DFT results

[r2SCAN] CsC₄O₃SF₉ (P2₁, monoclinic): n (E ∥ b) = 1.428, RI for light linearly polarised in the direction θ = 85° (from z), φ = 180° (from x) = 1.430, RI for light linearly polarised in the direction θ = 5° (from z), φ = 0° (from x) = 1.441
[r2SCAN with spin–orbit coupling] ordered Mg₀.₂₅Hg₀.₇₅Te (I-42m, tetragonal) (remark: The undoped crystal's own electrons and holes change the coefficient by 10 μV/K or more up to 10¹⁸ per cm³ at 300 K, up to 10¹⁹ at 600 K and up to 10¹⁹ at 900 K, and the second set's often at heavier doping and lower temperature too. Those values, of which some even have their sign reversed, hang on the gap, and on giving electrons and holes the same relaxation time. r2SCAN usually makes a gap too narrow. HSE06 gives these bands a gap of 0.54 eV): S (undoped, 300 K) = -265 uV/K, S (undoped, 600 K) = -141 uV/K, S (undoped, 900 K) = -104 uV/K
[r2SCAN] Ti₄FeMgO₁₀ (Amm2, orthorhombic): computed bandgap energy = 0.5 eV
[HSEsol] SrCaPt2Ga (Imm2): min. optical phonon freq. at Γ (imag. as negative) = 87.67 cm⁻¹
[r2SCAN+U+rVV10] NiW2O7 (Cc): enthalpy of formation = -2.0 eV/atom
[r2SCAN+rVV10] Mg₂Sc₆O (Fm-3m, cubic): B_0 = 66 GPa
[r2SCAN+rVV10] Ti₂Cs₅S₆ (C2/c, monoclinic): average Bader volume of Cs = 40.4 Å^3, average Bader volume of Ti = 10.9 Å^3, average Bader volume of S = 39.1 Å^3
[PBEsol] ZnO (R3m, rhombohedral), V_Zn⁰ (site 3 of 3), 24-atom host supercell (remark: doubtful: the moment doesn't fit the electron count, so bands are partly filled on this k-mesh): computed widest DOS gap near the Fermi level E_F = 0.901 eV, computed energy of the lowest unoccupied state relative to the highest occupied state = 0.000 eV [observed: undoped ZnO (phase not stated): band gap = 3.2 eV (probably optical gap)]
[r2SCAN+rVV10] Mg₂K₂Se₂S (C2/m, monoclinic): E above hull = 20 meV atom⁻¹, E_coh = 3.50 eV/atom, crystallographic density D_x = 2.73 g/cc
[r2SCAN with HSE06 band edges] CuHoS₂ (Pnma, orthorhombic), Mg_Cu (remark: 4f levels left out): (0/+1) defect level above the top of the valence band = 2.58 eV, (0/+1) defect level below the bottom of the conduction band = 0.05 eV
[r2SCAN] Pt₆MnZr (P4/mmm, tetragonal), (112) slab: γ_surf = 1.9 J/m^2
[r2SCAN with spin–orbit coupling] rock-salt HoP, conduction-band electrons (remark: The undoped crystal's own electrons and holes change the coefficient by 10 μV/K or more up to 10²⁰ per cm³ at 300 K, up to 10²⁰ at 600 K and up to 10²¹ at 900 K, and the second set's often at heavier doping and lower temperature too. Those values hang on the overlap, and on giving electrons and holes the same relaxation time. r2SCAN can close a real gap. In the DFT code and without spin-orbit coupling, HSE06 gives these bands no gap): peak τ-scaled power factor σS²/τ at 300 K = 2.1 ×10¹⁰ W/(m K² s), peak τ-scaled power factor σS²/τ at 600 K = 7.8 ×10¹⁰ W/(m K² s), peak τ-scaled power factor σS²/τ at 900 K = 16 ×10¹⁰ W/(m K² s)
[r2SCAN] Al₃TiC₃ (P6₃/mmc, hexagonal): enthalpy of formation = -0.4 eV/atom
[r2SCAN+U] BaSrFe4O8 (Cmc21): stiffness coefficient c44 = 36.0 GPa, stiffness coefficient c55 = 30.8 GPa, stiffness coefficient c66 = 33.0 GPa
[r2SCAN+D3(BJ)] C₆H₂Cl₄ (P2₁/c, monoclinic) (remark: doubtful: it includes the strain energy of another functional's geometry): enthalpy of formation = -0.1 eV/atom
[r2SCAN+rVV10] NH₄MgBr₃ (P6₃, hexagonal): average volume per atom = 17 A^3/atom
[r2SCAN] AgGaSn (Cm): density of states at the Fermi level with spin-orbit coupling = 0.33 per eV per atom
[r2SCAN] ZnPd₃Sb (P2₁/m, monoclinic): electric field gradient (EFG) V_zz at zinc nuclei = 3.89 ×10²¹ V/m², asymmetry parameter of the electric field gradient at Zn = 0.09, magnitude of C_Q(Zn) = 11.5 MHz, maximum zinc nuclear quadrupole resonance (NQR) frequency = 3.44 MHz, electric field gradient (EFG) V_zz at antimony nuclei = 10.3 ×10²¹ V/m², asymmetry parameter of the electric field gradient at Sb = 0.67
[r2SCAN+rVV10] CdBa₂ (I4/mmm, tetragonal) (remark: metallic, and in good metals electrons carry most of the heat): Pugh's ratio B/G = 1.70, v_l = 2.43 km s⁻¹, transverse speed of sound = 1.39 km s⁻¹, mean sound velocity v_m = 1.55 km s⁻¹, Debye temperature = 129 K, κ_ph,min = 0.23 W/(m·K)
[r2SCAN+rVV10] AuSn(10-11)/BaHfN₂(001) stack (remark: this method failed a lab check: work of separation): separation work = 1.34 J/m^2
[r2SCAN] Al₂NiNb (P4/mmm, tetragonal): modulus of rigidity (G) = 84.9 GPa, modulus of elasticity in tension = 217 GPa, Poisson's ratio (μ) = 0.28, crystallographic density D_x = 6.03 g/cc, hydrostatic bulk modulus = 164 GPa, elastic anisotropy (universal index) = 0.74
[r2SCAN+U] Cr₂MnSbO₈ (Cmmm, orthorhombic): stiffness coefficient c11 = 521 GPa, stiffness coefficient c12 = 18.7 GPa, stiffness coefficient c13 = 152 GPa, stiffness coefficient c22 = 455 GPa, stiffness coefficient c23 = 144 GPa, stiffness coefficient c33 = 485 GPa
[MACE-MPA-0 (machine-learned potential)] RuCoPbO6 (P312), at 4 GPa: min. optical phonon freq. at Γ (imag. as negative) = 68.41 cm⁻¹
[HSE06] NbBiBa₂O₆ (I4/m, tetragonal), Nb_Bi⁰, 40-atom host supercell: computed widest DOS gap near the Fermi level E_F = 1.447 eV, computed energy of the lowest unoccupied state relative to the highest occupied state = 0.000 eV, total spin moment per cell = 2 Bohr magnetons, maximum local spin moment = 0.795 Bohr magnetons [observed: NbBiBa2O6 (double perovskite, R-3): band gap = 2.8 eV (film, 300 K, UV-vis-NIR absorption)]
[r2SCAN] CaPt5As (R-3): average volume per atom = 17 A^3/atom
[r2SCAN+U] TiMnCa₂O₆ (I4/m, tetragonal): electron band mass = 0.52 m₀
[r2SCAN] Au₅Sb₃ (P4/mmm, tetragonal): average volume per atom = 22 A^3/atom
[r2SCAN+rVV10] scrutinyite (PbO₂), (010) slab, t_film = 8.9 Å: surface EA = 7.1 eV
[MACE-MPA-0 (machine-learned potential)] SnIn₄Mg₄ (I4/mmm, tetragonal): enthalpy of formation = -0.1 eV/atom
[r2SCAN] Zn₃Pd₂Sc₃ (P-62m, hexagonal) (remark: metallic, and in good metals electrons carry most of the heat): Pugh's ratio B/G = 3.16, v_l = 4.60 km s⁻¹, transverse speed of sound = 2.17 km s⁻¹, mean sound velocity v_m = 2.44 km s⁻¹, Debye temperature = 278 K, κ_ph,min = 0.72 W/(m·K)
[r2SCAN+rVV10] RuAuF₇ (P2₁2₁2₁, orthorhombic): crystallographic density D_x = 5.57 g/cc, energy above the convex hull of competing phases = 8 meV atom⁻¹, E_coh = 3.50 eV/atom
[r2SCAN] Ga₄Au₅Pd (C2/m, monoclinic): palladium 4d occupation number per atom = 9.3, DOS-weighted average of E − E_F over occupied Pd 4d states = -3.73 eV, gold 5d occupation number per atom = 9.6, DOS-weighted average of E − E_F over occupied Au 5d states = -4.84 eV, gallium 4s occupation number per atom = 1.3, DOS-weighted average of E − E_F over occupied Ga 4s states = -6.44 eV